Task: estimate the AM05 result for orthorhombic CsBi2F7 (Cmmm).
Answer: cell volume per atom 19.8 Å^3/atom

Q: What does r2SCAN+rVV10 give for monoclinic Na2CaOsCl8 (P2/m)?
A: The number of electrons in occupied 5d states per Os atom is 6.0, the band center ε_5d − E_VBM of occupied Os states is -3.31 eV, the number of electrons in occupied 3p states per Cl atom is 5.5 and the band center ε_3p − E_VBM of occupied Cl states is -2.69 eV.

Task: estimate the DFT (r2SCAN) result for tetragonal CoGa4Al (I4/mcm).
Answer: SC gap 0.51 meV, relative variation of the superconducting energy gap Δ 55 %, London length λ_L 87 nm, coherence length in the superconducting state 90 nm, γ (with electron-phonon mass enhancement) 8.8 mJ/(K² mol of formula units) and total DOS at the Fermi level (both spins) 0.37 per eV per atom

Task: estimate the DFT (r2SCAN) result for hexagonal BaZn3ScGaO7 (P63mc) (remark: has imaginary modes).
Answer: largest imaginary phonon frequency -61 cm⁻¹ and high-frequency edge of the phonon DOS 694 cm⁻¹

Q: What does r2SCAN + SOC give for electrons in the conduction band of orthorhombic Ba2HfO4 (Pbam)?
A: The highest power factor normalised by the relaxation time at 900 K with a Seebeck coefficient of magnitude no less than 100 microvolts per K is 19 ×10¹⁰ W/(m K² s).

Task: estimate the r2SCAN and HSE06 result for triclinic Gd2Ge2O7 (P1).
Answer: largest thickness-shear coupling k² 11.1 % and maximum e_31,f 1.39 C/m²

Task: estimate the HSE06+D3(BJ) result for rhombohedral In3Te4 (R-3m) (+1.6% [1-100] uniaxial strain, lateral dimensions fixed).
Answer: theoretical VBM–CBM gap 0.00 eV

Task: estimate the r2SCAN+U result for trigonal Ba3Ti2VO8 (P-3m1).
Answer: cell volume per atom 15.6 Å^3/atom

Q: What does DFT (r2SCAN) give for triclinic CuV2O6 (P-1)?
A: The high-frequency edge of the phonon DOS is 994 cm⁻¹, the maximum longitudinal phonon frequency at the Gamma point is 994 cm⁻¹, the phonon band centre is 407 cm⁻¹, the Θ_D from the first moment of the phonon DOS is 780 K, the widest gap in the phonon density of states is 34 cm⁻¹ and the ZPVE is 75.6 meV/atom.

Q: What does MACE-MPA-0+D3(BJ) (machine-learned potential) give for tetragonal Li2CdSnS4 (I-42m) (+1.5% biaxial strain parallel to (001))?
A: The energy difference ΔE with respect to the unstrained lattice is 1.464 meV/atom and the mean in-plane normal stress in the tension-positive convention is 0.702 GPa.

Q: What does PET-OMat-S (machine-learned potential) give for rhombohedral Hg4SnSe2Te3 (R-3m)?
A: The heat of formation is -0.10 eV per atom.

Task: estimate the r2SCAN+U result for rhombohedral ordered MnHf0.5Ti0.5O3 (R3).
Answer: bulk modulus B_0 186 GPa

Q: What does DFT (r2SCAN) give for orthorhombic Zr6TaZn5 (Immm)?
A: The ε_2 at 3 eV excluding the intraband (Drude) term is 18 and the ε_2 at 5 eV excluding the intraband (Drude) term is 7.3.

Task: estimate the DFT (PBEsol) result for monoclinic Ga3AlN3Sb (Cm) (-1.2% biaxial strain parallel to (001)).
Answer: cell volume per atom 14.3 Å^3/atom

Task: estimate the r2SCAN+rVV10 result for BeGa2I4 (Cm).
Answer: Ga quadrupolar coupling constant C_Q (absolute value) 9.84 MHz and max. NQR freq. (Ga) 5.41 MHz

Task: estimate the r2SCAN+rVV10 with HSE06 band edges result for Fdd2 Ba3P4(010) on Pmn21 Cu2CdSiS4(010).
Answer: valence-band edge of Ba3P4 above that of Cu2CdSiS4 1.47 eV and conduction-band edge of Ba3P4 above that of Cu2CdSiS4 0.178 eV

Q: What does HSE06 + SOC give for In0.6875Ga0.3125As/AlAs0.5625Sb0.4375 on InP(001)?
A: The conduction-band edge of AlAs0.5625Sb0.4375 above that of In0.6875Ga0.3125As is 0.948 eV, the valence-band edge of In0.6875Ga0.3125As above that of AlAs0.5625Sb0.4375 is 0.127 eV, the theoretical band gap E_g of In0.6875Ga0.3125As is 0.477 eV and the theoretical band gap E_g of AlAs0.5625Sb0.4375 is 1.55 eV.

Q: What does DFT (r2SCAN) give for tetragonal ScMo2Al (P4mm)?
A: The ε_2 at 0.5 eV excluding the intraband (Drude) term is 21, the ε_2 at 0.75 eV excluding the intraband (Drude) term is 28, the ε_2 at 1 eV excluding the intraband (Drude) term is 37, the ε_2 at 1.25 eV excluding the intraband (Drude) term is 31, the ε_2 at 1.5 eV excluding the intraband (Drude) term is 32 and the ε_2 at 2 eV excluding the intraband (Drude) term is 32.

Q: What does r2SCAN+rVV10 shifted to the HSE06 gap give for monoclinic KP2HS6 (C2/c)?
A: The refractive index n (λ → ∞) is 2.14, the ε_inf is 4.58, the n(589 nm) is 2.24, the long-wavelength birefringence is 0.209, the birefringence at a wavelength of 589 nm is 0.228 and the V-number is 16.

Task: estimate the r2SCAN+rVV10 result for orthorhombic K2NaAgSe2 (Ibam).
Answer: energy above the hull (EAH) 10 meV/atom, cohesive energy 2.97 eV per atom and calculated density 3.82 g cm⁻³

Q: What does DFT (r2SCAN) give for tetragonal Ti5MoSi2 (P-4m2) (remark: doubtful)?
A: The intrinsic resistivity at 300 K is 127.9 μΩ·cm.

Q: What does DFT (r2SCAN) give for tetragonal YPtCuSi2 (P4/nmm)?
A: The V_zz(Y) is 4.55 ×10²¹ V/m², the η of the EFG at Y is 0.00, the V_zz(Cu) is -2.30 ×10²¹ V/m², the η of the EFG at Cu is 0.00, the Cu quadrupolar coupling constant C_Q (absolute value) is 12.2 MHz and the max. NQR freq. (Cu) is 6.12 MHz.

Q: What does optB86b-vdW give for YAB (YAl3(BO3)4) (R32)?
A: The theoretical VBM–CBM gap is 5.45 eV.
Experiment gives it an optical gap of 7.5 eV (ultraviolet transmission cutoff).

Q: What does hybrid DFT (HSE06) give for the orthorhombic Rb2PtS2(001) surface (Immm) (top layer Rb, then PtS2, from the bulk band edges) (remark: The ionisation energy lies outside the usual range, so it may be wrong)?
A: The surface ionization energy is 2.28 eV.

Task: estimate the DFT (r2SCAN) result for tetragonal ordered BaAu2Ge1.5Si0.5 (P-4m2).
Answer: electronic density of states N(E_F) with SO coupling 0.42 per eV per atom

Task: estimate the DFT (r2SCAN) result for TiTaMo2 (P4/mmm).
Answer: bulk modulus B_0 209 GPa

Task: estimate the DFT (r2SCAN) result for monoclinic FeHf4S8 (C2/m).
Answer: highest spin moment in any atom-centred sphere 2.99 μ_B

Task: estimate the DFT (r2SCAN) result for a dilute solid solution of indium in hexagonal Laves phase TaFe2 (remark: it replaces Ta).
Answer: solution energy at the solubility limit 0.21 eV and solute misfit volume 0.8 Å³ per solute atom

Task: estimate the HSE06 + SOC result for electrons in the conduction band of orthorhombic CaMgGe (Pnma).
Answer: highest power factor normalised by the relaxation time at 300 K 12 ×10¹⁰ W/(m K² s) and highest power factor normalised by the relaxation time at 900 K 72 ×10¹⁰ W/(m K² s)

Q: What does DFT (r2SCAN) give for NdPO4 (P6222)?
A: The m_h* (ab plane) is 5.2 m_e and the c-axis hole effective mass is 2.8 m_e.

Task: estimate the r2SCAN+U result for orthorhombic MnAlF5 (Cmcm).
Answer: Bader volume averaged over Mn sites 10.4 Å³, Bader volume averaged over Al sites 3.0 Å³ and Bader volume averaged over F sites 14.2 Å³

Task: estimate the r2SCAN+rVV10 result for Y5AgTe4 (I4/m).
Answer: worst-axis ρ_0λ 73.2 ×10⁻¹⁶ Ω m²